{"compound": "SrMgSn", "space_group": "Pnma", "method": "PET-OMat-S (machine-learned potential)", "mean atomic volume [Å^3/atom]": 29.9, "experiment": "volume = 29.35 Å³/atom (diffraction)"}